SrAg4Al6 (space group P-6m2) / DFT (r2SCAN) / distance to the convex hull 17 meV atom⁻¹ / cohesive energy of the solid 3.33 eV/atom / DOS at the Fermi level 0.27 per eV per atom / Sommerfeld constant without mass enhancement 6.9 mJ/(mol K²) / crystal density 5.48 g cm⁻³
Co3N (space group P6322), -1.5% biaxial strain in the (11-20) plane / PBEsol+DMFT / electronic specific-heat coefficient γ 39.656 mJ/(mol K²)
CaCrP2O7 (space group P21/c, #14), element: Ca / a learned potential, harmonic, at constant volume, on a structure that the potential relaxed and DFT didn't / harmonic phonon heat capacity at 298 K calculated with a machine-learned potential 178 J/(mol K)
Fe4AlGe3 (space group Im-3m) / PBEsol+DMFT / electronic specific-heat coefficient γ 8.872 mJ/(mol K²)
LaNi2P2 (space group I4/mmm) / PBEsol with the coupling to phonons / Sommerfeld coefficient 6.01 mJ/(mol K²); vs measured: Sommerfeld coefficient 7.4 mJ/(mol K²) (at low temperatures, from the heat capacity, on a polycrystal)
delafossite PdCoO2 (space group R-3m), -1.6% biaxial strain in the (10-10) plane / PBEsol+DMFT / electronic specific-heat coefficient γ 1.312 mJ/(mol K²); vs measured: unstrained PdCoO2 (R-3m): Sommerfeld coefficient 1.28 mJ/(mol K²)
Hf4Fe2Bi5 (space group P2/m, #10) / r2SCAN+rVV10 / distance to the convex hull 162 meV atom⁻¹ / cohesive energy of the solid 4.56 eV/atom / DOS at the Fermi level 0.48 per eV per atom / Sommerfeld constant without mass enhancement 12.5 mJ/(mol K²) / crystal density 10.44 g cm⁻³ / ΔHf (incl. SOC) -0.065 eV/atom
SrAg2Si2 (space group I4/mmm) / DFT (r2SCAN) / S_vib(50 K) 22.0 J/(mol K) / S_vib(100 K) 65.5 J/(mol K) / S_vib(200 K) 133.0 J/(mol K) / S_vib(298 K) 178.0 J/(mol K) / S_vib(600 K) 262.5 J/(mol K) / S_vib(1000 K) 325.5 J/(mol K)